r2SCAN meta-GGA predicts that Fe3P (space group I-4) has a bulk modulus K of 178 GPa. Experimentally, it has a bulk modulus of 159 GPa (tetragonal schreibersite, powder, 300 K, synchrotron X-ray diffraction in diamond anvil cell). r2SCAN meta-GGA gives BiP₅ (space group P2₁) a bulk modulus K of 36 GPa.